r2SCAN+rVV10 gives InTeSe [C2/m] a crystal density of 5.42 g/cc, an energy relative to competing phases of 86 meV/atom, an E_coh of 3.03 eV atom⁻¹ and a D(E_F) of 0.19 per eV per atom.
r²SCAN gives MAX-phase GaNb2C (+2.4% uniaxial deformation along [11-20]) a unit cell dimension c of 13.42 Å, a crystal density of 7.607 g/cc, a mean nearest-neighbor separation of 2.337 Å, a minimum distance from C to its nearest neighbors of 2.177 Å, a d_max from C to its first coordination shell of 2.202 Å and a mean strain normal to the load axis of -0.644 %. Experiment gives unstrained GaNb2C (P63/mmc) a = 3.13, c = 13.56 Å (powder) and a density of 7.73 g/cm³ (theoretical density from lattice parameters).